1. Sr2ZnBiSb in Cmc21, No. 36: r²SCAN+rVV10 shifted to the HSE06 gap refractive index at long wavelengths 3.35, electronic permittivity 11.3, refractive index at 589 nm 4.16, birefringence at long wavelengths 0.039, birefringence at 589 nm 0.253, onset of direct absorption at 1 per μm 0.99 eV
2. 10H-ZnS in P63mc: r²SCAN+D3(BJ)-ATM volume 19.4 Å³ per atom; vs experimental value: volume 19.76 Å³/atom (10-layer polytype, diffraction)